* La3Mg3Ir2Au [P-62m]: r²SCAN volume 23 Å^3/atom
* Nb32Ge15B [Cm]: GGA-PBEsol volume 17 Å^3/atom
* La3NiPt [C2/m]: r²SCAN volume 28 Å^3/atom
* As4S3 [R-3m]: rev-vdW-DF2 volume 21 Å^3/atom [observed: As4S3 (Pnma): volume 26.28 Å³/atom (diffraction)]
* In2TaNbO8 [P2], +1.2% biaxial strain in the (010) plane: GGA-PBEsol volume 12 Å^3/atom
* ScCo3Al2 [P4/mmm]: HSE volume 12 Å^3/atom
* Bi(CO3)F [P-62m]: r²SCAN volume 12 Å^3/atom
* Sr2Zn2In2CdGa3 [C2]: OFR2 volume 22 Å^3/atom
* NbMo2Ir [Ama2]: HSE volume 16 Å^3/atom
* ZnTaNO2 [I4/mcm]: mBEEF volume 11 Å^3/atom
* Y4AsTe3 [Cmmm]: r2SCAN+rVV10 volume 28 Å^3/atom
* Cu3TaO4 [I23]: r2SCAN+U volume 13 Å^3/atom